Ti2CaSrO6 [Cmcm] by HSE → computed minimum direct band gap 3.60 eV
ScFeZn2O5 [P6_3/mmc] by r²SCAN+U → site magnetic moment (max.) 3.78 μB, magnetic polarization J 0.00 T, lowest energy among non-FM spin configurations, referenced to FM -221 meV per magnetic atom
Fe2NaAs2 [I4/mmm] by GGA-PBEsol → mean atomic volume 15.8 A^3/atom
Cr3Si-type OsMo3 by PET-OMat-S (machine-learned potential) → mean atomic volume 15.5 A^3/atom; vs expt.: volume = 15.34 Å³/atom (diffraction)
TcSr2LiO6 [I4/m] by r²SCAN with independent particles and HSE06's gap, at long wavelengths → zero-frequency birefringence at the independent-particle level 0.018, long-wavelength refractive index (IPA) 2.48
CaF2-type Ga2Pt, +2% biaxial strain in the (110) plane by PET-OMAD-S (machine-learned potential) → E_strain 5.240 meV per atom, average of the two in-plane principal stresses (tension taken as positive) 2.027 GPa
Sn4Mo3Y2 [Immm], wavelength: 250, thickness: 10 by r²SCAN → smallest principal value of ħω_p 0.78 eV, E_p,mid/E_p,max of the three principal plasma energies 0.85
RhTe6Cl3 [R-3c] by r²SCAN+D4 → ρ 5.51 g/cm³, energy above the convex hull of competing phases -21 meV per atom